SiC (space group Cmmm), sheared by +6.75% between the [010] and [100] axes; r2SCAN+D3(BJ); theoretical E$_{gap}$: 0.00 eV; vs experimental value: unstrained SiC (6H): band gap 3.02 eV (below 5 K)
RbLiO (space group Cmce); r²SCAN; average volume per atom: 16.3 Å3/atom; vs experimental value: RbLiO (Pnma): volume 17.11 Å³/atom (diffraction)
K$_4$MgI$_6$ (space group Im$\bar{3}$m); r2SCAN+rVV10; magnetic moment: 0.00 Bohr magnetons per atom
GeSSe, sheet, two layers, turned 180°, S over S; LDA (remark: doubtful); electron work function: 5.69 eV
U2CS (space group C2/m); r²SCAN; density ρ: 11.54 g/cm3; atomisation energy per atom: 6.40 eV atom⁻¹; DOS at the Fermi level: 0.529 per eV per atom
WMoIrPt (space group Pmm2), with the lattice vectors of WMoIrCu; r²SCAN; mean density of states in a window of roughly ±0.2 eV centred on E$_F$: 0.453 states/eV per atom; Fermi velocity averaged over the Fermi surface: 5.907 10⁵ m/s; orientationally averaged unscreened plasma frequency: 5.763 eV; product of resistivity and electron mean free path, averaged over directions: 9.614 10⁻¹⁶ Ω m²
delta-Pd$_2$Al$_3$; PBEsol; ρλ along the c-axis: 18.64 10⁻¹⁶ Ω m²
Al$_4$PSbAs$_2$ (space group Cm); LDA (remark: doubtful); average electron effective mass: 0.13 m_e
CsCuTe$_2$ (space group Pmmm); r²SCAN; density ρ: 4.76 g/cm3; E$_{compound}$ − E$_{competing}$ phases: 56 meV atom⁻¹; atomisation energy per atom: 2.85 eV atom⁻¹; DOS at the Fermi level: 0.242 per eV per atom
Na$_2$S (space group P6$_3$/mmc); r²SCAN; theoretical minimum vertical gap between the valence and conduction bands: 2.48 eV
Ca$_2$Sc$_2$Pb$_2$O (space group I4/mmm); LDA; average volume per atom: 22.0 Å3/atom
Ni$_2$O$_2$(OH) (space group C2/m); r2SCAN+U; E$_{form}$: -1.11 eV atom⁻¹
Lu$_4$O$_3$(PO$_4$)$_2$ (space group P1); PBE; density ρ: 7.71 g/cm3; E$_{compound}$ − E$_{competing}$ phases: 156 meV atom⁻¹; atomisation energy per atom: 6.38 eV atom⁻¹
TaSe$_2$ (space group P6$_3$/mmc), nanosheet, 1L nanosheet; PBE+D3(BJ); cleavage energy E$_{cl}$: 0.55 J/m2
CsHg$_4$P$_3$ (space group P4/mmm); r²SCAN; average volume per atom: 26.8 Å3/atom
CsRbClI (space group P4mm), -2.4% (001) biaxial strain; r²SCAN; average electron effective mass: 0.39 m_e